First-principles data

r2SCAN meta-GGA gives orthorhombic Zr4Fe3Rh in Pmmm a theoretical density of 7.83 g/cc. HSE06 hybrid DFT gives Ba3GeO in Pnma a calculated smallest direct gap of 0.58 eV. When it is measured, the optical gap is 0.58 eV (at an unstated temperature, by diffuse reflectance, on a polycrystal). r²SCAN shifted to the HSE06 gap gives monoclinic RbAg2F5 in C2/c a refractive index for 589 nm light polarised at an angle of 24° to the a-axis of 1.70, a refractive index n along [010] at λ = 589 nm of 2.61 and a principal index of refraction at λ = 589 nm with vibration direction 60° from c of 2.63. r²SCAN+D3(BJ)-ATM predicts that Sc3TiSn2N2 in P3m1 has a calculated band gap Eg of 0.00 eV. HSE06 hybrid DFT gives Sr2SnPbO6 in Cm a theoretical density of 6.369 g/cc, a mean nearest-neighbour distance of 2.133 Å, an a of 11.89 Å, a b lattice parameter of 3.917 Å, a length of lattice vector c of 6.713 Å and a β (conventional cell) of 95.09 deg. HSE06 hybrid DFT gives hexagonal Zr3Ru3Si2Ge in P-62m (50% unlike-species pairs, P-62m ordering) an electronic DOS in a window of about ±0.4 eV centered on the Fermi energy of 0.345 states/eV per atom. r²SCAN+rVV10 gives rhombohedral Ta2Mn3Si in R-3m a calculated band gap Eg of 0.00 eV. an estimate of Ce³⁺'s light (r²SCAN+U ΔSCF and a learned potential's force constants) predicts that Ba2SiSe4 in P21/m has an estimated ΔE_Stokes(Ce³⁺) of 0.07 eV. PET-MAD, on structures that it relaxed and DFT didn't gives a (0001)-oriented trigonal Rh2AlGe2 surface in P-3m1 (remark: on (0001), nearest to Rh) an activation energy for dissociative chemisorption of H2(g) (ML potential energies and geometries) of 0.57 eV and a MLIP transition-state energy for H2 dissociation on MLIP-relaxed structures of 0.57 eV. r2SCAN meta-GGA predicts that monoclinic MgGeO3 in C2/m has a clamped-ion permittivity ε∞ computed with the r2SCAN functional of 3.18. r2SCAN meta-GGA predicts that ZrNbTi amorphous alloy (atomic ratio Zr:Nb:Ti = 38:35:27) (remark: a learned potential made the glass) has a density (d) of 6.682 g/cc, an average coordination number Z of 12.537, a mean bond length of 3.061 Å and a formation energy per atom of 0.158 eV/atom. MACE-MPA-0 (machine-learned potential) gives cubic K3TeO4Cl in P-43m an aggregate compressional wave velocity VP of 3.851 km s⁻¹, a polycrystalline transverse sound velocity of 2.040 km s⁻¹ and a θD from elastic constants of 235.2 K. r2SCAN meta-GGA gives zinc-blende GaAs in F-43m (+1.2% uniaxial strain along [111]) a calculated lowest direct band-gap energy E_dir of 0.835 eV. As measured, unstrained GaAs (zincblende, F-43m) has a band gap of 1.42 eV (300 K, spectroscopic ellipsometry). r²SCAN+rVV10 predicts that P4/nmm BiOF(001) on F-43m TmNiSb(110) has a W_sep of 1.47 J/m^2, a shortest distance across the interface of 2.09 Å and a dipole potential step across the interface of 0.55 eV. r²SCAN+rVV10 gives BaGaSbS4 in P21/m a cell volume per atom of 26.8 A^3/atom. r²SCAN+D3(BJ)-ATM predicts that brookite TiO2 in Pbca (+1.6% uniaxial strain along [001], other dimensions held) has a strain energy Es of 2.708 meV atom⁻¹ and a uniaxial normal stress (compression negative) of 4.975 GPa.